DFT results

* bixbyite Dy2O3 (1 1 1): HSE06, as a correction to r²SCAN (remark: 4f levels left out) surface EA (HSE06) 1.42 eV, surface HSE06 ionisation potential (IP) for the lowest-energy facet 6.91 eV
* NaMn3Se6 (P-3m1): r²SCAN+DMFT at 600 K with a fixed double counting magnetic-ion contribution to the states at the poorer edge of the DMFT gap (0 if there is no gap or a wide band sets it) 0.00 %
* TiVMn4 (P-3m1), on the lattice of TiNbMn4: HSE06 hybrid DFT calculated band gap 0.00 eV
* V2Co3Ni3 (Pmmm): r²SCAN with spin–orbit coupling spin contribution to the magnetization 0.10 T
* Au(111)/Pt2B(0001) junction, fit 2: r²SCAN+rVV10 separation work 3.10 J/m^2, shortest interatomic distance across the interface 2.65 angstrom, contact potential difference Φ(Au) − Φ(Pt2B) -0.182 eV
* Nb2FePtSn2 (I-42d): r2SCAN meta-GGA me* (∥ ab) 0.31 m_0, electron effective mass along c 0.33 m_0
* Hf5FePd14 (P4/m), j: 0.4, double counting: fixed, bands: pbesol, kelvin: 600: PBEsol+DMFT at 600 K with J = 0.4 eV and a fixed double counting magnetic-ion contribution to the states at the poorer edge of the DMFT gap (0 if there is no gap or a wide band sets it) 0.00 %
* NbMo2AlC2 (P63/mmc): WC N(E) within ~0.4 eV of EF 0.527 states/eV per atom
* TlLuTe2 (R-3m), Te vacancy: r²SCAN+rVV10 with HSE06 band edges (remark: further charges may be stable) ε(+1/+2) − Ev 0.01 eV, Ec − ε(+1/+2) 0.95 eV, ε(0/+1) − Ev 0.27 eV, donor ionization energy (0/+1) 0.69 eV
* Ta4Au (Fmmm): r2SCAN meta-GGA N(E) within ~0.4 eV of EF 0.891 states/eV per atom
* Mg2CrWO6 (P21/c): r²SCAN+U calculated smallest valence-to-conduction band separation at the same k-point 1.37 eV, bandgap calculated with spin–orbit coupling (SOC) 0.96 eV
* zircon-type LuVO4: HSE06 hybrid DFT net magnetization 0.00 μB per atom
* Ca4OCl6 (P63mc): r2SCAN meta-GGA bulk modulus B 45 GPa
* InAlAs2 (P3m1), -1% biaxial strain in the (11-20) plane: DFT (PBEsol) elastic strain energy 1.968 meV per atom, mean in-plane stress σ∥ (positive = tensile) -1.224 GPa
* KCeNbO5 (C2/c): r²SCAN shifted to the HSE06 gap photon energy hν at the 1 per micron onset of direct absorption 4.53 eV, calculated absorption onset energy minus bandgap 0.54 eV, photon energy hν at the 10 per micron onset of direct absorption 4.82 eV, direct absorption coefficient at 589 nm 0.00 per μm, maximum theoretical PV efficiency for a 0.5-micrometer-thick absorber (direct absorption only) 0.0 %
* AgZn2Ga (R3m), +2.25% shear strain between [1-100] and [11-20]: DFT (PBEsol) lowest Γ-point phonon frequency excluding acoustic modes (imaginary reported as negative) 54.46 cm⁻¹
* Sr2Ni(PO4)2 (P21/c): r²SCAN+U shortest P–O distance 1.52 angstrom, shortest Ni–O distance 2.01 angstrom, shortest Sr–O distance 2.44 angstrom
* Nb3MoCo2Ni2Si4 (Pm): r2SCAN meta-GGA maximum local moment m_max 0.97 μ_B, μ0M 0.00 T, magnitude of the spin polarisation P at the Fermi energy 0.00 %, E(lowest non-FM order) − E(FM) -11 meV per magnetic atom
* MnFeP2 (Pmc21): r2SCAN meta-GGA formation energy per atom -0.50 eV per atom
* NaNO3 (Pmmn): r2SCAN meta-GGA atomic volume 11.5 A^3/atom [observed: NaNO3 (R-3c): volume 12.28 Å³/atom (diffraction)]
* CaCu9Si2 (3 1 0) (I41/amd): r2SCAN meta-GGA surface energy σ 1.43 J/m^2
* C6H10EuN3O11P2 (C2/c): r²SCAN+rVV10 elastic constant C11 87.3 GPa, elastic constant C12 16.7 GPa, elastic constant C13 12.2 GPa, elastic constant C22 49.0 GPa, elastic constant C23 13.4 GPa, elastic constant C33 73.8 GPa
* tundrite-(Ce) (Na2Ce2TiSiO6(CO3)2): r²SCAN+U electric field gradient Vzz at Ti -2.39 ×10²¹ V/m², asymmetry parameter η of the Ti EFG tensor 0.28, unsigned quadrupole coupling constant (QCC) of Ti 14.3 MHz, highest Ti NQR frequency 3.03 MHz, electric field gradient Vzz at Si -1.79 ×10²¹ V/m², asymmetry parameter η of the Si EFG tensor 0.14
* NiTi(PO4)2 (R3): HSE06 hybrid DFT calculated smallest valence-to-conduction band separation at the same k-point 3.62 eV